Simulation summary

With DFT-HSE06, we obtain for monoclinic Cs2Rb2PtO4 (C2/m) a theoretical least direct gap of 1.48 eV.

With r2SCAN+rVV10, we obtain for trigonal Rb3BaMg2Cl9 (P-3m1) a theoretical least direct gap of 5.25 eV.

With DFT-HSE06, we obtain for SrMoO3 (C2/m) a theoretical least direct gap of 1.10 eV.

Calculations on orthorhombic CoCr2SeS3 (Imm2) with DFT-HSE06 yield a theoretical least direct gap of 1.80 eV.

With DFT-HSE06, we obtain for Cs3Cr2SnCl9 (C2) a theoretical least direct gap of 2.12 eV and a theoretical band gap with spin-orbit coupling of 2.12 eV.

Calculations on tetragonal SnS (P4/nmm) with DFT-HSE06 yield a theoretical least direct gap of 1.11 eV, a theoretical band gap with spin-orbit coupling of 1.05 eV and a theoretical least direct gap with spin-orbit coupling of 1.11 eV. When SnS (orthorhombic (GeS-type, Pnma)) is measured, the band gap is 1.16 eV (single crystal, 20 K, x-polarised optical absorption). When SnS (orthorhombic, Pnma) is measured, the smallest direct gap is 1.3 eV (approximate).

Calculations on tetragonal Ag5AuF8 (I-4) with DFT-HSE06 yield a theoretical least direct gap of 1.69 eV, a theoretical band gap with spin-orbit coupling of 1.74 eV and a theoretical least direct gap with spin-orbit coupling of 1.74 eV.

With DFT-HSE06, we obtain for monoclinic CsK2BP2 (C2/c) a theoretical least direct gap of 2.83 eV and a theoretical band gap with spin-orbit coupling of 2.39 eV.

Calculations on monoclinic KLaP2Se6 (P21/c) with DFT-HSE06 yield a theoretical least direct gap of 3.01 eV and a theoretical band gap with spin-orbit coupling of 2.97 eV.

With DFT-HSE06, we obtain for orthorhombic CoPTe (Pmn21) a theoretical least direct gap of 0.78 eV, a theoretical band gap with spin-orbit coupling of 0.06 eV and a theoretical least direct gap with spin-orbit coupling of 0.81 eV.

Calculations on orthorhombic CsCu2I3 (Cmcm) (lattice parameters and atomic positions from r2SCAN+rVV10) with LC-ωPBE yield a theoretical least direct gap of 7.93 eV.

Calculations on monoclinic CsPuGeSe3 (P21/m) with DFT-HSE06 yield a theoretical least direct gap of 1.28 eV.

With DFT-r2SCAN, we obtain for tetragonal BiCuOTe (P4/nmm) a theoretical least direct gap of 0.36 eV.

With DFT-HSE06, we obtain for perovskite CsCaH3 (Pm-3m) a theoretical least direct gap of 4.30 eV.

Calculations on monoclinic Cu2B2SeS3 (C2) with DFT-HSE06 yield a theoretical least direct gap of 2.56 eV, a density of 4.54 g/cm³ and an energy above competing phases of 7 meV/atom.

Calculations on monoclinic AgZnInSe3 (Cm) with r2SCAN+rVV10 yield a theoretical least direct gap of 0.39 eV.

With r2SCAN0, we obtain for livingstonite HgSb4S8 a theoretical least direct gap of 3.46 eV.

Calculations on trigonal AcInIO6 (P312) with DFT-HSE06 yield a theoretical least direct gap of 3.08 eV.

Calculations on CsRhF4 (P-1) with DFT-HSE06 yield a theoretical least direct gap of 4.13 eV and a theoretical band gap with spin-orbit coupling of 4.11 eV.

Calculations on orthorhombic C20H18S2 (Cmc21) with DFT-HSE06 yield a theoretical least direct gap of 4.20 eV and a theoretical band gap with spin-orbit coupling of 4.18 eV.

Calculations on tetragonal Al2SeS2 (I41md) with DFT-HSE06 yield a theoretical least direct gap of 4.01 eV, a theoretical band gap with spin-orbit coupling of 3.83 eV, a density of 2.65 g/cm³ and an energy above competing phases of 0 meV/atom.

With DFT-HSE06, we obtain for orthorhombic BaAl2Te2Se2 (Cccm) a theoretical least direct gap of 2.97 eV and a theoretical band gap with spin-orbit coupling of 2.77 eV.

With DFT-HSE06, we obtain for hexagonal Al4SiC4 (P63mc) a theoretical least direct gap of 2.66 eV. As measured, it has a smallest direct gap of 3.2 eV (hexagonal wurtzite-type Al4SiC4, phase modulated spectroscopic ellipsometry).

With DFT-HSE06, we obtain for TiGeO4 (P3121) a theoretical least direct gap of 6.35 eV, a density of 2.98 g/cm³ and an energy above competing phases of 39 meV/atom.

With DFT-HSE06, we obtain for Rb3Sr2CaCl9 (P-3m1) a theoretical least direct gap of 6.22 eV and a theoretical band gap with spin-orbit coupling of 6.09 eV.

With DFT-HSE06, we obtain for H9Si3N (P-1) a theoretical least direct gap of 5.65 eV and a theoretical band gap with spin-orbit coupling of 5.24 eV.

With revPBE+D3, we obtain for orthorhombic NaMgF3 (Pnma) a theoretical least direct gap of 7.10 eV.

With DFT-r2SCAN, we obtain for orthorhombic YAgS2 (Pnma) a theoretical least direct gap of 1.32 eV.

With r2SCAN+rVV10, we obtain for triclinic NpCl2F5 (P-1) a theoretical least direct gap of 0.66 eV and a theoretical band gap with spin-orbit coupling of 0.58 eV.

Calculations on triclinic Rb2Ni2ZrSe4 (P-1) with DFT-HSE06 yield a theoretical least direct gap of 0.50 eV.

With DFT-HSE06, we obtain for orthorhombic NaSc(SeO3)2 (Pnma) a theoretical least direct gap of 5.52 eV. In the lab, NaSc(SeO3)2 (Pnma) shows an optical gap of 5.5 eV (298 K, UV-vis diffuse reflectance).

Calculations on monoclinic C8H12N2O6 (P21/c) with DFT-HSE06 yield a theoretical least direct gap of 5.13 eV and a theoretical band gap with spin-orbit coupling of 5.13 eV.